DFT results

Sr2PtN2 in I4/mmm | r2SCAN meta-GGA | mean Bader charge on strontium atoms 1.49 e | mean Bader charge on platinum atoms -0.11 e | mean Bader charge on nitrogen atoms -1.43 e
Ba3YHf2O9 in P-3m1 | HSE06 hybrid DFT | calculated E_g (one spin channel) 5.91 eV
Cu5PdCl12 in P-1 | r²SCAN+rVV10 | volume per atom 21.6 A^3/atom
Cr2WNi9 in P-3m1 | MACE-MPA-0 (machine-learned potential) | bulk modulus B 199 GPa
melt-quenched amorphous In14.9Sn10.8Ge7.1Zn4.5O62.7 | r²SCAN+rVV10 (remark: a learned potential made the glass) | ε_∞ 4.14 | total static dielectric constant 14.1
Cu3SbS4 in Pmn21 | r²SCAN+rVV10 | volume per atom 19.1 A^3/atom; vs experimental value: Cu3SbS4 (I-42m): volume = 19.49 Å³/atom (diffraction)
amorphous Y2O3, Zn on Y's site, mean over sites, Fermi level at the valence band's top, against hcp Zn and hcp Y | r2SCAN meta-GGA (remark: the same calculation in HSE06 failed its lab check; a learned potential made the glass) | ΔE_f (charge state 0) 7.01 eV | ΔE_f (charge state -1) 7.26 eV
FeTi6N4 in Cmcm | r2SCAN meta-GGA | iron electric field gradient (V_zz) 5.40 ×10²¹ V/m² | asymmetry parameter of the electric field gradient at Fe 0.83